Calculated properties

formula; symmetry; system; functional; remark; result; experiment
hexagonal CaIn2Bi2; P6_3/mmc, #194; species: H2 H2O; r2SCAN+rVV10; -; "energy given off on taking up H2 0.28 eV per molecule; mass that the first step takes up as H2 0.15 %; energy given off on taking up H2O 2.41 eV per molecule; mass that the first step takes up as H2O 0.9 %"; -
trigonal U2TaC3; P-3m1, #164; -; r2SCAN meta-GGA; -; "density 14.17 g/cm³; cohesive energy 7.40 eV/atom; states at Fermi level 0.66 per eV per atom"; -
hexagonal LaPd2Al3; P6/mmm, #191; -; r2SCAN meta-GGA; -; formation energy -0.87 eV/atom; -
InMnPCl; R3m; sheet, 2 layers; rev-vdW-DF2; -; cleavage energy 0.39 J/m2; -
half-Heusler HfCoSb; F-43m; -; r2SCAN meta-GGA; -; "density 10.89 g/cm³; energy above competing phases -258 meV/atom; cohesive energy 5.24 eV/atom"; -
triclinic Ca(HSeO3)2·H2O; P-1, #2; -; HSE06 hybrid DFT; -; calculated band gap 5.81 eV; -
LiNbO3-type LiReO3; -; -; r2SCAN meta-GGA; -; "density 8.02 g/cm³; cohesive energy 5.39 eV/atom; states at Fermi level 0.33 per eV per atom"; -
hexagonal Mo5SiC4; P-6m2, #187; -; r2SCAN meta-GGA; -; magnetic moment 0.00 μB/atom; -
Ba8HfSn7O24; I4/mmm; -; r2SCAN meta-GGA; -; magnetic moment 0.00 μB/atom; -
rhombohedral InP3; R-3m, #166; -; DFT (PBEsol); doubtful; density of states within about 0.4 eV of the Fermi level 0.141 states/eV per atom; -
zinc-blende CdTe; F-43m, #216; +1.5% isotropic strain within the (111) plane; PET-OMat-S+D3(BJ) (machine-learned potential); -; "mean lattice thermal conductivity at 300 K 5.517 W/(m K); lattice thermal conductivity across the c axis at 300 K 5.658 W/(m K); lattice thermal conductivity along the c axis at 300 K 5.236 W/(m K); mean lattice thermal conductivity at 300 K with a single isotope of each element 5.630 W/(m K)"; unstrained CdTe (F-43m): thermal conductivity 7.5 W/(m K) (300 K), thermal conductivity 0.06 W/(cm K), or 6 W/(m K) (298 K, approximate value)
orthorhombic MgCrO4; Cmcm, #63; -; r2SCAN meta-GGA; -; calculated band gap 2.67 eV; -
rhombohedral Ta2Re3; R-3m, #166; -; PET-OMat-S (machine-learned potential); -; "elastic constant C44 133.1 GPa; Poisson's ratio (Hill average) 0.299; longitudinal speed of sound in a polycrystal 4.903 km/s; transverse speed of sound in a polycrystal 2.624 km/s; elastic Debye temperature 344.8 K"; -
tetragonal Li2BaSnS4; I-42m, #121; -; HSE06 hybrid DFT; -; calculated least direct gap 3.51 eV; band gap 3.07 eV (tetragonal)
BeHfN2; I-42d; -; r2SCAN+rVV10; -; formation energy -1.29 eV/atom; -
tetragonal ScIr4InAs; P4/mmm, #123; -; r2SCAN meta-GGA; -; "density 14.61 g/cm³; cohesive energy 5.67 eV/atom; states at Fermi level 0.33 per eV per atom"; -